{"compound": "ScZrCo2", "space_group": "P4/mmm", "method": "r2SCAN", "energy above hull [meV/atom]": 7, "cohesive energy [eV/atom]": 5.13, "states at Fermi level [per eV per atom]": 0.39, "unenhanced Sommerfeld coefficient [mJ/(mol K²)]": 3.68, "density [g/cm³]": 6.56}
{"compound": "Au1 Ba1 Pd1 Y1 Zr1", "space_group": "I4/mmm", "method": "PET-MAD, harmonic, on a structure that the potential relaxed and DFT didn't", "ratio of the lowest phonon gap's upper edge to its lower (1 if there is no gap) by a learned potential": 1, "zero-point energy by a learned potential [meV per atom]": 16.7, "vibrational entropy at 298 K by a learned potential [J/(mol K)]": 250.5}
{"compound": "Al4 Pd1 Pt1", "space_group": "P4/mmm", "method": "r2SCAN", "mean linear thermal expansion coefficient at 300 K [10⁻⁶/K]": 8.617, "mean Grüneisen parameter at 300 K": 1.532, "heat capacity at constant pressure at 300 K [J/(mol K)]": 139.50, "entropy at 298.15 K [J/(mol K)]": 172.98}
{"compound": "Ag1 V1 Zr1", "space_group": "P4/nmm", "system": "P = 2.5 GPa", "method": "PBEsol+DMFT", "electronic heat capacity coefficient γ [mJ/(mol K²)]": 6.597}
{"compound": "rock-salt RbI", "space_group": "Fm-3m", "method": "r2SCAN", "mean linear thermal expansion coefficient at 300 K [10⁻⁶/K]": 39.12, "mean Grüneisen parameter at 300 K": 1.601, "heat capacity at constant pressure at 300 K [J/(mol K)]": 52.32, "entropy at 298.15 K [J/(mol K)]": 117.12, "experiment": "linear thermal expansion coefficient = 40.7 10⁻⁶/K (NaCl type), Grüneisen parameter = 1.73 (298.15 K, thermodynamic), heat capacity = 53.18 J/(mol K) (298 K), standard entropy = 28.21 cal/(mol K) (298 K)"}
{"compound": "Ca3 Ge4 Mn4", "space_group": "I-43m", "method": "r2SCAN", "energy above hull [meV/atom]": 118, "cohesive energy [eV/atom]": 3.61, "states at Fermi level [per eV per atom]": 0.13, "unenhanced Sommerfeld coefficient [mJ/(mol K²)]": 3.3, "density [g/cm³]": 4.55}
{"compound": "Cu1 S1 Sc1 Se1", "space_group": "C2/m", "method": "r2SCAN", "vibrational entropy (50 K) [J/(mol K)]": 12.0, "vibrational entropy (100 K) [J/(mol K)]": 41.2, "vibrational entropy (200 K) [J/(mol K)]": 92.4, "vibrational entropy (298 K) [J/(mol K)]": 128.0, "vibrational entropy (600 K) [J/(mol K)]": 194.8, "vibrational entropy (1000 K) [J/(mol K)]": 245.2}
{"compound": "FeNiPt2", "space_group": "Cmmm", "method": "r2SCAN", "energy above hull [meV/atom]": 56, "cohesive energy [eV/atom]": 5.42, "states at Fermi level [per eV per atom]": 0.78, "unenhanced Sommerfeld coefficient [mJ/(mol K²)]": 7.36, "density [g/cm³]": 15.47, "formation energy with spin-orbit coupling [eV/atom]": -0.236, "experiment": "FeNiPt2 (ferronickelplatinum, P4/mmm): density = 15.39 g/cm³ (calculated from X-ray cell)"}
{"compound": "Ge1 Mn1 Ni2", "space_group": "Cmcm", "method": "r2SCAN", "energy above hull [meV/atom]": 45, "cohesive energy [eV/atom]": 4.37, "states at Fermi level [per eV per atom]": 0.30, "unenhanced Sommerfeld coefficient [mJ/(mol K²)]": 2.84, "density [g/cm³]": 8.05}
{"compound": "Ni1 Pt1", "space_group": "R-3m", "system": "+1.5% (10-10) biaxial strain", "method": "PBEsol+DMFT", "electronic heat capacity coefficient γ [mJ/(mol K²)]": 25.50, "experiment": "unstrained Pt0.5Ni0.5 (alloy, disordered fcc, Fm-3m): Sommerfeld coefficient = 12.81 mJ/(mol K²) (polycrystal, disordered, low-temperature specific heat)"}
{"compound": "BaRh2B2", "space_group": "Fddd", "method": "r2SCAN", "energy above hull [meV/atom]": 47, "cohesive energy [eV/atom]": 5.59, "states at Fermi level [per eV per atom]": 0.23, "unenhanced Sommerfeld coefficient [mJ/(mol K²)]": 2.75, "density [g/cm³]": 7.57}
{"compound": "Sr2IrRhN2", "space_group": "Pmmm", "method": "PBEsol+DMFT", "electronic heat capacity coefficient γ [mJ/(mol K²)]": 6.474}
{"compound": "Ac2 Mn1 S6 Sb1", "space_group": "P21/c", "method": "r2SCAN", "energy above hull [meV/atom]": 14, "cohesive energy [eV/atom]": 4.63, "states at Fermi level [per eV per atom]": 0.12, "unenhanced Sommerfeld coefficient [mJ/(mol K²)]": 2.9, "density [g/cm³]": 5.68, "formation energy with spin-orbit coupling [eV/atom]": -1.565}
{"compound": "Ag1 Ba1 Cu2", "space_group": "R-3m", "method": "r2SCAN", "energy above hull [meV/atom]": 87, "cohesive energy [eV/atom]": 3.22, "states at Fermi level [per eV per atom]": 0.41, "unenhanced Sommerfeld coefficient [mJ/(mol K²)]": 3.88, "density [g/cm³]": 6.58}
{"compound": "Si2 Y1", "space_group": "C2/m", "method": "r2SCAN", "vibrational entropy (50 K) [J/(mol K)]": 4.2, "vibrational entropy (100 K) [J/(mol K)]": 19.8, "vibrational entropy (200 K) [J/(mol K)]": 52.2, "vibrational entropy (298 K) [J/(mol K)]": 77.1, "vibrational entropy (600 K) [J/(mol K)]": 126.0, "vibrational entropy (1000 K) [J/(mol K)]": 163.2}
{"compound": "Y3ONS2", "space_group": "C2/m", "method": "r2SCAN", "isochoric heat capacity (50 K) [J/(mol K)]": 25.9, "isochoric heat capacity (100 K) [J/(mol K)]": 74.2, "isochoric heat capacity (200 K) [J/(mol K)]": 127.4, "isochoric heat capacity (298 K) [J/(mol K)]": 148.4, "isochoric heat capacity (600 K) [J/(mol K)]": 167.3, "isochoric heat capacity (1000 K) [J/(mol K)]": 171.5}